CeC (NaCl type, Fm-3m, Z = 4) by measurement -> volume of the conventional unit cell 135 Å³
Ti2Cu9B6O22 (P-1, 78 atoms per cell, diffraction) by measurement -> volume of the conventional unit cell 847.7 Å³
CaTi2O4 (Cmcm, 28 atoms per cell, diffraction) by measurement -> volume of the conventional unit cell 304.3 Å³
LaBr2 (P63/mmc, 6 atoms per cell) by measurement -> volume of the conventional unit cell 202.2 Å³
C3H10N3Cl (Fddd, Z = 16, 100 K, diffraction) by measurement -> volume of the conventional unit cell 2484 Å³
CdI2 (P63mc, Z = 2) by measurement -> volume of the conventional unit cell 214.4 Å³
SnTa3 (A15, Pm-3n, 8 atoms per cell) by measurement -> volume of the conventional unit cell 146.9 Å³
V2Fe3Si3O12 (Ia-3d, 160 atoms per cell, diffraction) by measurement -> volume of the conventional unit cell 1606 Å³
FeH12C2N2Cl4 (Pccn, Z = 4, 273 K, diffraction) by measurement -> volume of the conventional unit cell 992.6 Å³
ErFe2B2 (ThCr2Si2 type, I4/mmm, Z = 2, 298 K) by measurement -> volume of the conventional unit cell 116 Å³
SiO2 (high-cristobalite, Fd-3m, Z = 8, high-temperature cubic form) by measurement -> volume of the conventional unit cell 364 Å³
ErMn6Sn6 (P6/mmm, Z = 1) by measurement -> volume of the conventional unit cell 237.7 Å³
Tl3SbS3 (R3m, hexagonal axes, 21 atoms per cell, diffraction) by measurement -> volume of the conventional unit cell 577.9 Å³
TaS2 (3R, R3m, hexagonal axes, 9 atoms per cell) by measurement -> volume of the conventional unit cell 170.9 Å³
TlSbO3 (P6322, 20 atoms per cell, diffraction) by measurement -> volume of the conventional unit cell 348 Å³
ErAgSn (P-62m, Z = 3) by measurement -> volume of the conventional unit cell 204.9 Å³